DFT results

With r2SCAN, we obtain for Pd$_{5}$AgGa$_{3}$ [P6$_{3}$/mcm] an E$_{f}$ of -0.52 eV atom⁻¹.
With B3LYP, we obtain for Li$_{2}$AlBTe$_{4}$ [Pc] an E$_{f}$ of -0.64 eV atom⁻¹.
With r2SCAN+D3, we obtain for δ-NbNi$_{3}$ an E$_{f}$ of -0.29 eV atom⁻¹. In experiments on it, the formation enthalpy is -130 kJ/mol (by calorimetry).
With r2SCANh, we obtain for ordered In$_{0.125}$Ga$_{1.875}$GeS [C2] an E$_{f}$ of -0.39 eV atom⁻¹.
Calculations on Nb$_{6}$CN$_{2}$ [P$\bar{3}$1m] with HSE06 yield an E$_{f}$ of -0.93 eV atom⁻¹.
Calculations on ordered Cd$_{0.5}$Hg$_{0.5}$SnSe [Pccm] (1:1 superlattice) with PBEsol+D3(BJ) (remark: doubtful: it includes the strain energy of another functional's geometry) yield an E$_{f}$ of -0.21 eV atom⁻¹.
With r2SCAN, we obtain for YPt$_{4}$Zn [F$\bar{4}$3m] an E$_{f}$ of -0.81 eV atom⁻¹.
With vdW-DF-cx, we obtain for CoAg$_{5}$ [Cmmm] (remark: not the ground state; doubtful: it includes the strain energy of another functional's geometry) an E$_{f}$ of 0.27 eV atom⁻¹.
With r2SCAN, we obtain for AgTiVO$_{5}$ [P2$_{1}$/m] an E$_{f}$ of -2.35 eV atom⁻¹.
Calculations on Nb2W3Sn [Cmmm] with PET-OMat-S (machine-learned potential) yield an E$_{f}$ of 0.21 eV atom⁻¹.
With r2SCAN+rVV10, we obtain for LaRuSiO5 [Pbam] an E$_{f}$ of -2.67 eV atom⁻¹.
Calculations on TaTcS$_{4}$ [Pm] with r2SCAN+rVV10 yield an E$_{f}$ of -1.05 eV atom⁻¹.
Calculations on Ba2Mg2As2O [C2/m] with r2SCAN yield an E$_{f}$ of -1.70 eV atom⁻¹.
Calculations on cubic iron(III) fluoride [Pm$\bar{3}$m] with r2SCAN+U yield an E$_{f}$ of -2.63 eV atom⁻¹. When FeF3 (R-3c) is measured, the formation enthalpy is -1042 kJ/mol (298 K).
With r2SCAN, we obtain for SrNiOS [P4/nmm] an E$_{f}$ of -1.62 eV atom⁻¹.
Calculations on C$_{18}$H$_{10}$CuN$_{4}$O$_{4}$ [P$\bar{1}$] with r2SCAN+rVV10 yield an E$_{f}$ of -0.16 eV atom⁻¹.